Calculated properties

Within DFT (r2SCAN), Sr3Ca3IrPt2 (P-62m) is found to have a D_calc of 6.47 g/cc, a decomposition energy ΔEd (compound minus competing phases) of 12 meV/atom, a crystal binding energy relative to isolated atoms of 3.97 eV/atom and a total density of states (TDOS) at EF of 0.34 per eV per atom. CsBi3S5 (Pnma) was studied in r2SCAN+rVV10, where its formation enthalpy equals -0.69 eV/atom. Sc2Se2IBr (Pmm2) was studied in r2SCAN+rVV10, where its formation enthalpy equals -1.85 eV/atom. InAlN2 (R-3m) was studied in BLYP, where its calculated electronic band gap equals 1.25 eV. When Al0.5In0.5N (alloy, wurtzite, P63mc) is measured, the optical gap is 2.56 eV (film, sputtered on sapphire, degenerate n-type 10^20-10^21 cm-3, Burstein-Moss shifted). Within r2SCAN+rVV10, Ru2Pt (P-3m1) is found to have a volume per atom of 14.1 A^3/atom. Within DFT (r2SCAN), YMnIn (Cmcm) is found to have a D_calc of 6.33 g/cc, a decomposition energy ΔEd (compound minus competing phases) of 37 meV/atom, a crystal binding energy relative to isolated atoms of 3.63 eV/atom and a total density of states (TDOS) at EF of 0.69 per eV per atom. Within DFT (r2SCAN), RbInH2 (I41/amd) is found to have a net spin moment of 0.00 μB/atom. AlBNAs (R3m) was studied in PET-OMat-S (machine-learned potential), where its formation enthalpy equals -0.58 eV/atom. Within r2SCAN, of the electrons alone, AuSCl (P21/c) is found to have a double refraction of 0.861 and a refraction index of 2.668. Within hybrid DFT (HSE06), Ba2LaSbO6 (R-3) is found to have a volume per atom of 16.0 A^3/atom. Within DFT (r2SCAN), PbHf(BO3)2 (R-3) is found to have a volume per atom of 12.3 A^3/atom. LiBaCl3 (Cmcm) was studied in DFT (r2SCAN), where its clamped-ion dielectric permittivity ε(∞) equals 2.99, its lowest optical phonon frequency ω_opt(Γ) equals -116 1/cm and its highest Γ-point phonon frequency including LO–TO splitting equals 347 1/cm. Within DFT (r2SCAN), cubic perovskite RbHgF3 is found to have a calculated minimum direct band gap of 3.74 eV. Within DFT (PBEsol), CaMg2Sb2 (P-3m1) (at 1 GPa) is found to have a wavenumber of the lowest-lying optical phonon at the Brillouin zone centre (negative if imaginary) of 79.89 1/cm, a lattice thermal conductivity at 300 K, averaged over x, y and z of 5.701 W/(m K), a κph(300 K) perpendicular to the c axis of 5.642 W/(m K), a c-axis lattice thermal conductivity at 300 K of 5.817 W/(m K) and a mean phonon thermal conductivity κph at 300 K, excluding phonon-isotope scattering of 5.770 W/(m K). Experiment gives CaMg2Sb2 (P-3m1) at ambient pressure a thermal conductivity of 4.55 W/(m K) (polycrystal, 295 K, laser flash). A sheet of C (Fmmm) (5 layers) was studied in rVV10 (remark: doubtful), where its cleaving energy equals 0.51 J/m². hexagonal La2O2S (P-3m1) was studied in rSCAN, where its conduction-band effective mass equals 0.98 m0.